Simulation summary

When MnGa2 (P4/mmm) is calculated with r2SCAN+rVV10, the magnetization M is 0.00 μ_B/atom.

We ran r2SCAN+rVV10 on SiO$_{2}$(100) (P4$_{1}$2$_{1}$2) on CdTe(100) and found that its closest atomic contact across the interface is 2.14 Å.

We ran r2SCAN+U on tetragonal RbAc$_{2}$CoO$_{5}$ (P4/mbm, tetragonal) and found that its Co–O nearest-neighbor distance is 1.84 Å, its Ac–O nearest-neighbor distance is 2.51 Å and its Rb–O nearest-neighbor distance is 2.90 Å.

When Zr3Pt2CuAl3 (P-62m) is calculated with r2SCAN meta-GGA, the energy width ΔE of the hyperbolic window is 0.03 eV and the average interband ε₂ between 800 and 2500 nm is 42.

When hexagonal ZrRh$_{3}$Ge$_{2}$ (P6$_{3}$/mmc, hexagonal) is calculated with r2SCAN meta-GGA, the absolute value of the nuclear quadrupole coupling constant of germanium is 32.8 MHz and the max. NQR freq. (Ge) is 5.46 MHz.

We ran r2SCAN meta-GGA on tetragonal Cu$_{2}$MnTiS$_{4}$ (I$\bar{4}$2m, tetragonal) (remark: without LO-TO splitting) and found that its highest Γ-point phonon frequency is 405 cm-1.

When monoclinic Rb$_{2}$LaScS$_{4}$ (P2/m, monoclinic) is calculated with r2SCAN+rVV10, the average volume per atom is 27.2 A^3/atom.

When tetragonal Ca$_{2}$SnBiN (P4/mmm, tetragonal) is calculated with r2SCAN meta-GGA, the imaginary dielectric function ε$_{2}$ (interband only) at 3 eV is 9.1 and the imaginary dielectric function ε$_{2}$ (interband only) at 5 eV is 7.7.

We ran HSE06 hybrid DFT on monoclinic TaAl$_{6}$ (C2/m, monoclinic) and found that its average DOS within approximately ±0.2 eV of the Fermi level is 0.361 states/eV per atom, its polycrystalline shear modulus in the Voigt-Reuss-Hill approximation is 36.53 GPa, its isotropic Young's modulus in the Voigt–Reuss–Hill (VRH) scheme is 97.96 GPa, its Poisson's ratio (Hill) is 0.341, its aggregate compressional wave velocity V$_{P}$ is 5.543 km/s and its polycrystalline shear wave velocity is 2.725 km/s.

When Ag2ZnSiS4 (Pmn21) is calculated with r2SCAN meta-GGA, the peak electromechanical coupling k² of the shear thickness mode is 4.5 %, the maximum effective transverse piezoelectric coefficient e$_{31}$,f is 0.41 C/m² and the maximum piezoelectric energy-harvesting figure of merit (FOM) is 2.4 GPa.

We ran r2SCAN meta-GGA on tetragonal chromium arsenide (I4$_{1}$md, tetragonal) and found that its average volume per atom is 16.9 A^3/atom. Experimentally, CrAs (Pnma) has a volume of 15.57 Å³/atom (diffraction).

We ran r2SCAN meta-GGA on tetragonal La$_{6}$ZnIn (I4/mmm, tetragonal) and found that its bulk elastic modulus is 34 GPa.